Calculated properties

Compound, Space group, Case, Theory, Result, measured
hcp elemental ruthenium (Ru), -, -, DFT-PBEsol, softest optical mode frequency at q = 0 (negative if unstable) 196.2 cm⁻¹; direction-averaged CLTE at room temperature 5.826 ppm/K; CTE perpendicular to c at room temperature 5.247 ppm/K; linear expansion coefficient α_∥c at room temperature 6.983 ppm/K; Gruneisen gamma at room temperature 2.089; Cp (300 K) 23.78 J/(mol K), "linear thermal expansion coefficient = 6.4 10⁻⁶/K (hcp), linear thermal expansion coefficient = 6.7 10⁻⁶/K (hcp, in the basal plane, 300 K), linear thermal expansion coefficient = 8.8 10⁻⁶/K (hexagonal, along c, 323 K), heat capacity = 24.1 J/(mol K) (hexagonal, 298 K)"
trigonal Pt2Ga3 intermetallic, P-3m1, -, DFT-PBEsol, softest optical mode frequency at q = 0 (negative if unstable) 85.85 cm⁻¹; direction-averaged CLTE at room temperature 11.86 ppm/K; Gruneisen gamma at room temperature 2.203; Cp (300 K) 123.50 J/(mol K); entropy at 298.15 K 198.35 J/(mol K), -
cubic Hf6NiBe22 intermetallic, Fm-3m, -, "a learned potential, harmonic, on a structure that the potential relaxed and DFT didn't", "ω_upper/ω_lower of the lowest phonon gap (MLIP, 1 if none) 1.09; ZPE (MLIP) 73.3 meV per atom; vibrational contribution to the entropy at T = 298 K (ML potential) 493 J/(mol K)", -
hexagonal LiIr intermetallic, P-6m2, -, DFT-PBEsol, entropy at 298.15 K 54.28 J/(mol K), -
orthorhombic zinc tin nitride (ZnSnN2), Pmc2_1, temperature: 300, "self-consistent phonons (a learned potential corrected by r2SCAN, on DFT's structure as the potential relaxed it when warm)", vibrational entropy at room temperature from SCPH with an r2SCAN-corrected machine-learning potential 81.2 J/(mol K); SCPH stabilisation temperature with a machine-learned force field corrected to the r2SCAN level 0.0 K, -
Ir2ZnAl, Fm-3m, -, "PBEsol, quasi-harmonic to first order, at constant pressure, with the electrons' part, if any", isobaric heat capacity C_p at room temperature (PBEsol) 94.0 J/(mol K), -
monoclinic TaLiOCl4, C2/m, temperature: 300, "self-consistent phonons (a learned potential corrected by r2SCAN+rVV10, on DFT's structure as the potential relaxed it when warm)", "F_vib(300 K, SCPH, r2SCAN-corrected MLIP) -8.8 meV per atom; vibrational entropy at room temperature from SCPH with an r2SCAN-corrected machine-learning potential 213.5 J/(mol K); SCPH stabilisation temperature with a machine-learned force field corrected to the r2SCAN level 10 K", -
tetragonal Al2SbAs, P-4m2, -, DFT-PBEsol, direction-averaged CLTE at room temperature 4.072 ppm/K; Gruneisen gamma at room temperature 0.525; Cp (300 K) 90.12 J/(mol K); entropy at 298.15 K 122.64 J/(mol K), -
wakefieldite (yttrium vanadate) (YVO4), -, -, PET-OMAD-S (machine-learned potential), softest optical mode frequency at q = 0 (negative if unstable) 102.3 cm⁻¹; direction-averaged CLTE at room temperature 4.078 ppm/K; Gruneisen gamma at room temperature 0.681; Cp (300 K) 112.26 J/(mol K); entropy at 298.15 K 116.16 J/(mol K), "linear thermal expansion coefficient = 7.3 10⁻⁶/K, heat capacity = 115 J/(mol K) (zircon, 298 K)"
cubic magnesium cadmium telluride MgCd3Te4, P-43m, -, PET-OMAD-S (machine-learned potential), direction-averaged CLTE at room temperature 5.626 ppm/K; Gruneisen gamma at room temperature 0.552; Cp (300 K) 193.68 J/(mol K); entropy at 298.15 K 365.12 J/(mol K), -
InPS4, I-4, -, "r2SCAN+rVV10, harmonic, at constant volume", isochoric heat capacity at 298 K from r2SCAN harmonic lattice dynamics 127.8 J/(mol K), -
CaAgAs, P-62m, -, "PET-OMAD, quasi-harmonic to first order, at constant pressure (on a structure that the potential relaxed and DFT didn't)", heat capacity at constant pressure at 300 K by a learned potential 74.1 J/(mol K), -
CaAl2Si2-type BaMg2As2, P-3m1, -, PET-OMAD-S (machine-learned potential), softest optical mode frequency at q = 0 (negative if unstable) 91.12 cm⁻¹; direction-averaged CLTE at room temperature 13.34 ppm/K; CTE perpendicular to c at room temperature 14.49 ppm/K; linear expansion coefficient α_∥c at room temperature 11.04 ppm/K; Gruneisen gamma at room temperature 1.258; Cp (300 K) 119.65 J/(mol K), -
tetragonal TaZr2CN2, I4/mmm, -, "PET-OMAD, quasi-harmonic to first order, at constant pressure (on a structure that the potential relaxed and DFT didn't)", heat capacity at constant pressure at 300 K by a learned potential 116.4 J/(mol K), -
NaCl-type calcium monoselenide (CaSe), -, -, PET-OMAD-S (machine-learned potential), direction-averaged CLTE at room temperature 15.24 ppm/K; Gruneisen gamma at room temperature 1.414; Cp (300 K) 48.58 J/(mol K); entropy at 298.15 K 70.80 J/(mol K), "heat capacity = 48.1 J/(mol K) (B1, 298.15 K), standard entropy = 69.9 J/(mol K) (B1, 298 K)"
cubic Y4PtGa12 intermetallic, Im-3m, -, "PBEsol, quasi-harmonic to first order, at constant pressure, with the electrons' part, if any", isobaric heat capacity C_p at room temperature (PBEsol) 420 J/(mol K), -
orthorhombic cesium silver oxide CsAgO, Cmcm, element: Cs, "PET-MAD, harmonic (on a structure that the potential relaxed and DFT didn't)", "ω_upper/ω_lower of the lowest phonon gap (MLIP, 1 if none) 1.1; ZPE (MLIP) 32.0 meV per atom; vibrational contribution to the entropy at T = 298 K (ML potential) 124.5 J/(mol K); harmonic vibrational heat capacity at T = 298 K using a machine-learning force field (MLFF) 68.1 J/(mol K); centroid of the Cs partial VDOS from a machine-learned force field (MLFF) 59 cm⁻¹", -
BN, F-43m, at 5 GPa, DFT-PBEsol, direction-averaged CLTE at room temperature 1.502 ppm/K; Gruneisen gamma at room temperature 0.804; Cp (300 K) 15.888 J/(mol K); entropy at 298.15 K 6.556 J/(mol K), "BN (P63/mmc) at ambient pressure: standard entropy = 15 J/(mol K) (298.15 K, evaluated compilation); BN (cubic (cBN), F-43m) at ambient pressure: linear thermal expansion coefficient = 4.9 10⁻⁶/K (298 to 1273 K); BN (cubic, F-43m) at ambient pressure: heat capacity = 14.9 J/(mol K) (300 K)"
rhombohedral ScAlB2O6, R-3, -, "PET-MAD, quasi-harmonic to first order, at constant pressure (on a structure that the potential relaxed and DFT didn't)", heat capacity at constant pressure at 300 K by a learned potential 151 J/(mol K), -
monoclinic thallium copper zirconium sulfide Tl2Cu2ZrS4, C2/m, element: Tl, "a learned potential, harmonic, at constant volume, on a structure that the potential relaxed and DFT didn't", harmonic vibrational heat capacity at T = 298 K using a machine-learning force field (MLFF) 210.6 J/(mol K), -
tetragonal Ti2IrCuSn2 intermetallic, I-42d, element: Sn, "r2SCAN, harmonic", edge wavenumber ratio ν_high/ν_low for the first gap in the r2SCAN lattice vibration spectrum (1 in the absence of a gap) 1.04; r2SCAN ZPE 32.9 meV per atom; harmonic vibrational entropy at 298 K from r2SCAN 189.6 J/(mol K); average vibrational frequency of Sn (r2SCAN) 148 cm⁻¹; ⟨F⟩_Sn (r²SCAN) 171 N/m; r2SCAN rms vibrational amplitude of Sn per Cartesian direction at 0 K 0.0334 angstrom, -
La4PdTl12, Im-3m, -, "r2SCAN, quasi-harmonic to first order, at constant pressure, with the electrons' part, if any", heat capacity at constant pressure at room temperature (r2SCAN) 442 J/(mol K), -
ThRu4Sb12, Im-3, -, "PBEsol, quasi-harmonic to first order, at constant pressure, with the electrons' part, if any", isobaric heat capacity C_p at room temperature (PBEsol) 410 J/(mol K), -
tetragonal SnSiC2, P-4m2, -, DFT-PBEsol, direction-averaged CLTE at room temperature 3.287 ppm/K; Gruneisen gamma at room temperature 0.820; Cp (300 K) 65.40 J/(mol K); entropy at 298.15 K 56.96 J/(mol K), -